DFT results

TaNb5 (C2/m, monoclinic) by PET-MAD-S 1.6 (machine-learned potential) => volume 18.2 Å^3/atom
iridarsenite (iridium diarsenide) by r2SCAN + spin-orbit coupling (remark: The undoped crystal's own electrons and holes change the coefficient by 10 μV/K or more up to 10¹⁸ per cm³ at 900 K, and the second set's often at heavier doping and lower temperature too. Those values hang on the gap, and on giving electrons and holes the same relaxation time. r2SCAN usually makes a gap too narrow. HSE06 gives these bands a gap of 1.28 eV) => thermoelectric power of the undoped crystal at 600 K with density-of-states scattering 367 μV K⁻¹, thermoelectric power of the undoped crystal at 900 K with density-of-states scattering 218 μV K⁻¹
Hf2FeN2 (I4/mmm, tetragonal) by PET-OMat-S (machine-learned potential) => volume 11.7 Å^3/atom
barium aluminum oxide (Ama2, orthorhombic), -1% biaxial strain in the (001) plane by DD-RSH-CAM => calculated Eg^dir 7.794 eV [lab value: BaAl2O4 (P63): optical gap = 6.5 eV (roughly, at 10 K, by ultraviolet excitation spectroscopy, on a powder)]
Ba2ZnHfS5 (Cmc2_1, orthorhombic), conduction electrons by HSE06 + spin-orbit coupling => Seebeck coefficient (1e+18 cm⁻³ doping, 600 K) -551 μV K⁻¹, Seebeck coefficient (1e+19 cm⁻³ doping, 600 K) -354 μV K⁻¹, Seebeck coefficient (1e+20 cm⁻³ doping, 600 K) -168 μV K⁻¹, Seebeck coefficient (1e+21 cm⁻³ doping, 600 K) -33 μV K⁻¹
Fe2Ni3Si3 (Cmcm, orthorhombic) by r²SCAN => bulk modulus B0 194 GPa
PtAsP (P2_13, cubic) by r²SCAN (remark: signs depend on the cell's orientation) => second-order NLO tensor element d14 -24.6 pm/V
MoIr2Al8 (Immm, orthorhombic) by r²SCAN => CIELAB lightness L* 71, a* coordinate in CIELAB color space 0.00, color parameter b* 0.00, C*ab 0.00
Ba3WN4 (Pmn2_1, orthorhombic) by r²SCAN => calculated direct band gap 2.02 eV, calculated band gap in the presence of spin-orbit coupling 1.89 eV
GdRu2Ge2 (I4/mmm, tetragonal) by PBEsol => ρ(300 K) 22.0 μΩ cm
CaZn2 (P6_3/mmc, hexagonal) by r²SCAN => square root of the per-axis mean-square displacement (MSD) of Ca at 298 K 0.100 Å, square root of the per-axis mean-square displacement (MSD) of Zn at 298 K 0.108 Å
Cu3AgTiTe4 (I222), -0.8% biaxial strain in the (001) plane by GLLB-SC => average electron effective mass 0.78 mₑ
BaTiO3 (P63/mmc) by r²SCAN => distance to the convex hull 33 meV atom⁻¹, E_coh 6.42 eV atom⁻¹, crystallographic density Dx 5.70 g/cc [lab value: BaTiO3 (P4mm): density = 5.9 g/cm³]
La2PtZn3Ge4 (P-4m2) by r²SCAN => Im ε_inter at ħω = 0.5 eV 58, Im ε_inter at ħω = 0.75 eV 40, Im ε_inter at ħω = 1 eV 34, Im ε_inter at ħω = 1.25 eV 36, Im ε_inter at ħω = 1.5 eV 31, Im ε_inter at ħω = 2 eV 24
Ba2GeTe2S2 (P2_1/m, monoclinic), at 300 K by r2SCAN+rVV10 => lattice contribution to the thermal conductivity 1.2 W m-1 K-1, κ_lat without phonon-isotope scattering 1.3 W m-1 K-1, lattice thermal conductivity at a crystallite size of 100 nm 0.92 W m-1 K-1, phononic thermal diffusivity 1.0 mm²/s, CV per unit volume 1.23 MJ/(m³ K), Cv-weighted anharmonic phonon linewidth as % of frequency 2.3
Sc2MgRh4Ga (R-3m) by r²SCAN => magnitude of e²qQ/h at the Mg site 0.650 MHz, max. NQR freq. (Mg) 0.195 MHz, gallium electric field gradient (Vzz) -0.94 ×10²¹ V/m², electric field gradient asymmetry η at the gallium nucleus 0.00, magnitude of e²qQ/h at the Ga site 3.88 MHz, max. NQR freq. (Ga) 1.94 MHz